Calculated properties

Compound & Symmetry & Case & Method & Remark & Result & measured \\
\hline
Fe & Fm-3m & - & PBEsol & doubtful & a-axis lattice constant 3.404 Å; theoretical density 9.401 g cm⁻³; ⟨dNN⟩ 2.407 Å & a = 3.59 Å (fcc, metastable fcc phase); Fe (Im-3m): density 7.86 g/cm³ (pure) \\
hcp Hf & - & - & PBEsol & - & a-axis lattice constant 3.160 Å; c lattice constant 4.997 Å; theoretical density 13.72 g cm⁻³; ⟨dNN⟩ 3.094 Å; smallest first-neighbour distance of hafnium 3.094 Å; longest center-to-vertex distance in the Hf coordination polyhedron 3.160 Å & a = 3.19 Å (hexagonal), density 13.2 g/cm³ (hcp) \\
InSb & Pmmn & - & PBE & - & a-axis lattice constant 5.583 Å; cell parameter along the b axis 6.147 Å; c lattice constant 3.295 Å; theoretical density 6.948 g cm⁻³; ⟨dNN⟩ 3.074 Å; smallest first-neighbour distance of antimony 3.074 Å & InSb (sphalerite, F-43m): density 5.782 g/cm³ (X-ray density) \\
α-cristobalite SiO2 & P41212 & - & PBEsol & - & a-axis lattice constant 5.046 Å; c lattice constant 7.036 Å; theoretical density 2.228 g cm⁻³; ⟨dNN⟩ 1.620 Å & a = 4.982, c = 6.963 Å (338 K, diffraction), density 2.3 g/cm³ (cristobalite, listed as specific gravity) \\
MoPt2-type VPt2 & Immm & - & PBEsol & - & a-axis lattice constant 2.706 Å; cell parameter along the b axis 3.777 Å; c lattice constant 8.295 Å; theoretical density 17.28 g cm⁻³; ⟨dNN⟩ 2.671 Å & a = 2.724, b = 8.302 Å (X-ray powder diffraction, on the paper's own axes) \\
Al2BAs3 & I-4m2 & (110) plane strained biaxially by -0.5% & PBEsol & - & a-axis lattice constant 3.766 Å; c lattice constant 16.54 Å; theoretical density 4.099 g cm⁻³; ⟨dNN⟩ 2.297 Å; smallest first-neighbour distance of boron 2.191 Å; longest center-to-vertex distance in the B coordination polyhedron 2.191 Å & - \\
2H-Ag & - & substitutional Mg, substituted fraction x = 1/36 & PBEsol & - & a-axis lattice constant 2.864 Å; c lattice constant 4.709 Å; average of the 12 shortest interatomic distances from the doping site 2.868 Å; change in average atomic volume 0.114 % & - \\
NiCuAl & I4mm & - & PBEsol & - & a-axis lattice constant 2.918 Å; c lattice constant 8.242 Å; theoretical density 7.061 g cm⁻³; ⟨dNN⟩ 2.454 Å & - \\